linear response in PBEsol gives Zr2CO in R-3m, no. 166 an electron-phonon coupling λ of 0.46.
PBEsol, quasi-harmonic to first order predicts that Dy3Hg2CdSn2 in Cmcm, no. 63 has a mean linear thermal expansion at 300 K by PBEsol of 15.1 10⁻⁶/K, a mean linear thermal expansion from 300 to 1000 K by PBEsol of 15.4 10⁻⁶/K, a mean Grüneisen parameter at 300 K by PBEsol of 1.92 and a thermal pressure coefficient at 300 K by PBEsol of 3.30 MPa/K.
DFT-PBEsol predicts that K2AgP in Cmcm, no. 63 has a lattice constant a of 9.770 Å, a lattice constant b of 7.620 Å, a lattice constant c of 5.885 Å, a density of 3.290 g/cm³ and a mean distance to the nearest neighbour of 2.873 Å. When K2AgP (Cmcm) is measured, a = 9.813, b = 7.694, c = 5.964 Å (diffraction, on the paper's own axes).
DFT-PBEsol gives KNa2CuO2 in I4mm, no. 107 (at 4 GPa) a lowest optical phonon at the zone centre (negative if imaginary) of 122.7 cm⁻¹, a mean lattice thermal conductivity at 300 K of 3.509 W/(m K), a lattice thermal conductivity across the c axis at 300 K of 3.990 W/(m K), a lattice thermal conductivity along the c axis at 300 K of 2.547 W/(m K) and a mean lattice thermal conductivity at 300 K with a single isotope of each element of 3.522 W/(m K).
r2SCAN+U gives MnNpF6 in Fm-3m, no. 225 a volume of 19.5 Å³ per atom.
r2SCAN+rVV10 predicts that MgBr2 in I-42d has a density of 3.25 g/cm³ and a cohesive energy of 3.20 eV/atom. As measured, MgBr2 (P-3m1) has a density of 3720 kg/m³ (298 K) and a cohesive energy of 214 kcal/mol, or 3.093 eV per atom (298 K).
PET-OMAD-S (machine-learned potential) gives LuBi2O4Cl in P4/mmm, no. 123 (remark: without LO-TO splitting) a highest zone-center phonon frequency of 500 cm⁻¹.
r2SCAN+U gives RbPdCrF6 in Pmmm, no. 47 a largest atomic moment of 2.45 μB, a magnetisation of 0.00 T and a lead of parallel spins over the best other order of -79 meV per magnetic atom.
phonons alone in r2SCAN, at 300 K predicts that Lu2BiAs in P63/mmc, no. 194 has a mean free path of electrons at 300 K in r2SCAN of 17.3 nm.
DFT-HSE06 gives AgZnF3 in R-3c, no. 167 a theoretical least direct gap of 3.95 eV, a density of 5.97 g/cm³ and an energy above competing phases of -3 meV/atom.
vdW-DF-cx predicts that ZrTe3 in P21/m, no. 11 has a depth of a free layer's highest filled level below the vacuum's of 5.01 eV, a step in the vacuum level across a free layer of 0.00 eV, a theoretical excess of a free layer's band gap over the crystal's of 0.00 eV, a net moment of a free layer of 0 μB per nm² and an exfoliation energy of 27.7 meV/Å².
DFT-PBEsol predicts that TiPtCoAl in P4mm has a lowest optical phonon at the zone centre (negative if imaginary) of 131.8 cm⁻¹.